rev-vdW-DF2 gives In4N2PSb (No. 156) a calculated band gap of 0.0 eV.

HSE06 predicts that neodymium oxide bromide (No. 129) (remark: 4f levels left out) has a calculated band gap of 5.6 eV.

r²SCAN+rVV10 predicts that C15H9NO6 (No. 11) has a calculated band gap of 1.6 eV.

HSE06 predicts that Nb2C (P-3m1) (+0.8% biaxial strain in the (10-10) plane) has a calculated band gap of 0.0 eV. Experiment gives unstrained NbC0.5 (alloy, orthorhombic) a band gap of 0 eV (a metal, no gap).

r²SCAN predicts that TiTaC (No. 8) has a calculated band gap of 0.0 eV.

DD-r²SCANH with spin-orbit coupling predicts that ZnHgCuAgBr6 (No. 5) has a calculated band gap of 3.1 eV.

r²SCAN+rVV10 gives AgCuHgSnSe4 (I-4) a calculated band gap of 0.0 eV.

GGA-PBEsol gives Zr3Mg (No. 139) a calculated band gap of 0.0 eV.

HSE06 predicts that Zn2SrK2Se3S (No. 1) (P1 order with 44% unlike pairs) has a calculated band gap of 2.7 eV.

DD-r²SCANH with spin-orbit coupling gives bismuth vanadium tetraoxide (No. 5) a calculated band gap of 4.7 eV.

r²SCAN+U+rVV10 predicts that wolframite-type nickel tungsten oxide has a calculated band gap of 3.1 eV. In the lab, it shows an optical gap of 3.0 eV (from a Tauc plot that assumes an indirect gap, at room temperature, by optical absorption, on a platelet of compacted powder).

HSE06 gives IrFeO5 (No. 2) a calculated band gap of 0.0 eV.

r²SCAN predicts that Ir4BeBa5O18 (No. 1) has a calculated band gap of 0.6 eV.